First-principles data

[r²SCAN] Ir4CaGe6 (I-42m, No. 121): Ca-site Vzz = 4.44 ×10²¹ V/m², asymmetry parameter η of the Ca EFG tensor = 0.00, absolute value of the nuclear quadrupole coupling constant of calcium = 4.38 MHz, max. NQR freq. (Ca) = 0.938 MHz
[DD-RSH-CAM] Al2SiO5 (Pnnm), Mg on Al's site, site 4e at 0 0 0.24 (remark: further charges may be stable): charge-state transition level (0/-1) referenced to the VBM = 3.24 eV, charge-state transition level (0/-1) under the CBM = 6.16 eV
[r²SCAN] SnCrRh2 (P4/mmm, No. 123): Sn-site Vzz = 3.18 ×10²¹ V/m², asymmetry parameter η of the Sn EFG tensor = 0.00
[MS1] Na2FeC5N6H4O3 (Pnnm, No. 58), -2% equibiaxial strain in (001): average volume per atom = 13.4 Å³/atom [measured: unstrained Na2FeC5N6H4O3 (Pnnm): volume 13.42 Å³/atom (11 K, diffraction)]
[r²SCAN+rVV10] H2BOF3 (P2_1/c, No. 14): E(VB) − E(VB−1) = 0.00 eV
[r²SCAN] Mn3Fe (Pmmm): bulk modulus = 83 GPa
[HSE] V3RbF9 (P6/mmm, No. 191): max abs(m) in V atomic spheres = 1.78 μ_B
[r²SCAN] Au2CuLa2 (C2/m, No. 12): hyperbolic spectral bandwidth Δ(ħω) = 0.00 eV, average interband dielectric loss factor ε″ over the 800–2500 nm band = 44
[PET-OMat-S (machine-learned potential)] Cu2NaRbH4 (F-43m, No. 216): formation energy = -0.05 eV per atom
[r²SCAN, from the Fermi surface] BaTa8O12 (R-3): average plasma frequency = 1.99 eV
[SCAN] BiY (Pm-3m, No. 221): formation energy = -0.77 eV per atom [measured: BiY (NaCl type, Fm-3m): formation enthalpy -44 kcal/mol]
[r²SCAN] ZnPd3Ca2Si4 (P-4m2, No. 115): modulus of rigidity = 38.2 GPa, Young's modulus = 102 GPa, Poisson's ratio = 0.34, density = 5.49 g/cc, bulk modulus (K) = 106 GPa, universal anisotropy index A^U = 0.32